Zr₆Rh₅Pt (Immm) / r2SCAN / ħω_p: 4.50 eV / root mean square (RMS) electron velocity on the Fermi surface: 4.26 ×10⁵ m/s / ρ·λ: 11.0 ×10⁻¹⁶ Ω m² / minimum plasma frequency: 3.88 eV / largest principal value of ωp: 5.52 eV / ρ0λ along the best axis: 7.36 ×10⁻¹⁶ Ω m²
beta-CdTeO3 (Pnma) / PBE+D3 / lattice parameter along the a axis: 7.447 angstrom / unit cell dimension b: 14.551 angstrom / lattice parameter c: 11.106 angstrom [experiment: a = 7.458, b = 14.522, c = 11.046 Å (293 K, diffraction, on the paper's own axes)]
CsCeCuS₃ (Cmcm) / r2SCAN+rVV10 / average Cs Bader charge: 0.82 e / average Ce Bader charge: 1.92 e / average Cu Bader charge: 0.48 e / average S Bader charge: -1.07 e
HfSc/amorphous Al₂O₃ interface / r2SCAN (remark: a learned potential made the glass; this method failed a lab check: effective work function on HfO₂) / effective gate work function φm,eff: 3.46 eV
NaPS (P2₁/m) / SCAN / computed E_gap: 0.50 eV
ScAl3N4 (Cm), Al on Sc's site, in the growth that favours it most / r2SCAN with HSE06 band edges (remark: further charges may be stable; Its formation energy is below zero at every Fermi level, so either the crystal takes up this defect in bulk, or a competing phase that would limit it isn't listed) / ΔEf(q = +2) with the Fermi energy at the VBM: -1.20 eV / ΔEf(q = +1) with the Fermi energy at the VBM: -1.77 eV / ΔEf(q = 0) with the Fermi energy at the VBM: -1.32 eV
Bi2PdZrO6 (C2), Mn on Zr's site / HSE06 / charge-state transition level (0/-) referenced to the VBM: 1.13 eV / charge-state transition level (0/-) under the CBM: 1.49 eV / charge-state transition level (-/3-) referenced to the VBM: 1.87 eV / charge-state transition level (-/3-) under the CBM: 0.75 eV
Th₆Si₂PTe₃ (C2/m) / r2SCAN+rVV10 / average Th Bader charge: 1.67 e / average Si Bader charge: -2.02 e / average P Bader charge: -2.05 e / average Te Bader charge: -1.31 e